Calculated properties

Mg2CoNpO6 (space group R3, No. 146) was studied in HSE06, where its calculated electronic band gap equals 2.92 eV.
Within HSE06, Cs2SrCl4 (space group Pbam) is found to have a calculated electronic band gap of 6.23 eV.
GaSiAsS (space group P3m1) was studied in HSE06, where its calculated electronic band gap equals 1.78 eV.
Within GGA-PBEsol, Al7N2P5 (space group R3m, No. 160) (on the lattice of Ga7N2P5) is found to have a calculated electronic band gap of 0.29 eV.
Within HSE06, Ga5N4Sb (space group Imm2, No. 44) is found to have a calculated electronic band gap of 0.00 eV.
Within HSE06, Rb4U3PuSe8 (space group R-3m, No. 166) is found to have a calculated electronic band gap of 0.71 eV.
CsH2I (space group Pmmn) was studied in HSE06, where its calculated electronic band gap equals 5.38 eV.
CuZnP (space group R3m, No. 160) was studied in HSE06, where its calculated electronic band gap equals 0.16 eV.
TbAl (space group Pbcm, No. 57) was studied in r²SCAN (remark: 4f levels left out), where its calculated electronic band gap equals 0.00 eV.
Within DD-r2SCANH, Pb2TiSnO6 (space group P4/mmm, No. 123) is found to have a calculated electronic band gap of 3.20 eV.
Co3Mo2Al (space group P4/mmm, No. 123) was studied in HSE06, where its calculated electronic band gap equals 0.00 eV.
Experimentally, bulk AsP (alloy, Cmce) has a band gap of 0.23 eV (FTIR absorption). A sheet of AsP (space group C2/m, No. 12) (2 layers) was studied in HSE06+D3(BJ), where its calculated electronic band gap equals 1.55 eV.